Simulation summary

According to HSE06, rhombohedral BaMn3B4O12 (No. 155) has a sizes of the largest moments within atomic spheres (Mn) of 3.19 μB. According to HSE06, triclinic SnFe2BiO6 (No. 1) has a sizes of the largest moments within atomic spheres (Fe) of 3.95 μB and a sizes of the largest moments within atomic spheres (O) of 0.10 μB. At the HSE06 level, hexagonal CrMg3N3 (No. 194) shows a sizes of the largest moments within atomic spheres (Cr) of 0.81 μB. At the HSE06 level, rhombohedral Ba2NiB2O6 (No. 166) shows a sizes of the largest moments within atomic spheres (Ni) of 1.76 μB. At the HSE06 level, CaMg14VO16 (P4/mmm) shows a sizes of the largest moments within atomic spheres (V) of 2.22 μB. At the HSE06 level, rhombohedral MnK2GeF6 (No. 148) shows a sizes of the largest moments within atomic spheres (Mn) of 4.25 μB. According to HSE06, monoclinic RhBa6Se2Br3 (No. 12) has a sizes of the largest moments within atomic spheres (Rh) of 0.12 μB. According to HSE06, triclinic PdCo2KBr8 (No. 2) has a sizes of the largest moments within atomic spheres (Co) of 2.56 μB and a sizes of the largest moments within atomic spheres (Pd) of 0.48 μB. According to HSE06, monoclinic Sc6SeS3 (No. 11) has a sizes of the largest moments within atomic spheres (Sc) of 0.14 μB. According to HSE06, monoclinic CsO3 (No. 14) has a sizes of the largest moments within atomic spheres (O) of 0.30 μB. According to HSE06, trigonal Ni2PbTl3F9 (No. 164) has a sizes of the largest moments within atomic spheres (Ni) of 1.75 μB. According to HSE06, monoclinic CrMn2K2O6 (No. 5) has a sizes of the largest moments within atomic spheres (Mn) of 3.34 μB and a sizes of the largest moments within atomic spheres (Cr) of 2.44 μB. At the HSE06 level, tetragonal PaMnSi2O8 (No. 119) shows a sizes of the largest moments within atomic spheres (Mn) of 3.60 μB. At the HSE06 level, monoclinic CrZn2Tl3F9 (No. 12) shows a sizes of the largest moments within atomic spheres (Cr) of 3.16 μB. At the HSE06 level, triclinic TiK2RbCl6 (No. 1) shows a sizes of the largest moments within atomic spheres (Ti) of 0.83 μB. At the HSE06 level, tetragonal Cr2Ba2CsF11 (No. 139) shows a sizes of the largest moments within atomic spheres (Cr) of 2.41 μB. At the HSE06 level, rhombohedral VLi4Cl6F (No. 160) shows a sizes of the largest moments within atomic spheres (V) of 1.76 μB. At the HSE06 level, Li2CoCr2O6 (C2/m) shows a sizes of the largest moments within atomic spheres (Cr) of 2.11 μB. According to HSE06, trigonal PtMn2O6 (No. 150) has a sizes of the largest moments within atomic spheres (Mn) of 2.62 μB. According to HSE06, C28H34CuN4O6 (P-1) has a sizes of the largest moments within atomic spheres (Cu) of 0.73 μB. At the HSE06 level, triclinic Fe3MnCa4Si10O30 (No. 1) shows a sizes of the largest moments within atomic spheres (Fe) of 3.99 μB, a sizes of the largest moments within atomic spheres (Mn) of 3.29 μB and a sizes of the largest moments within atomic spheres (O) of 0.13 μB. According to HSE06, monoclinic Ni2TeO3Cl2 (No. 11) has a sizes of the largest moments within atomic spheres (Ni) of 1.69 μB. According to HSE06, monoclinic PtNiSr2O6 (No. 8) has a sizes of the largest moments within atomic spheres (Ni) of 1.69 μB, a sizes of the largest moments within atomic spheres (Pt) of 0.64 μB and a sizes of the largest moments within atomic spheres (O) of 0.22 μB. At the HSE06 level, monoclinic V4HgCl8 (No. 12) shows a sizes of the largest moments within atomic spheres (V) of 2.50 μB. At the HSE06 level, orthorhombic CrLiGeO4 (No. 74) shows a sizes of the largest moments within atomic spheres (Cr) of 2.46 μB. In experiments on BaNi2(AsO4)2 (R-3), the ordered moment is 2 μB (for Ni, 4.2 K, neutron diffraction). According to HSE06, BaNi2(AsO4)2 (R-3) has a sizes of the largest moments within atomic spheres (Ni) of 1.72 μB. According to HSE06, monoclinic Ru3Fe6Sr18O34 (No. 12) has a sizes of the largest moments within atomic spheres (Fe) of 3.86 μB, a sizes of the largest moments within atomic spheres (Ru) of 1.56 μB and a sizes of the largest moments within atomic spheres (O) of 0.23 μB. At the HSE06 level, tetragonal NiAcSrO4 (No. 107) shows a sizes of the largest moments within atomic spheres (Ni) of 1.21 μB. At the HSE06 level, trigonal VAl2Ac3O9 (No. 164) shows a sizes of the largest moments within atomic spheres (V) of 1.51 μB. According to HSE06, Cs3PbMn2Br9 (P-3m1) has a sizes of the largest moments within atomic spheres (Mn) of 4.53 μB. At the HSE06 level, monoclinic MnF4 (No. 15) shows a sizes of the largest moments within atomic spheres (Mn) of 2.39 μB. According to HSE06, tetragonal Mn2Tl3Cl7 (No. 139) has a sizes of the largest moments within atomic spheres (Mn) of 4.43 μB.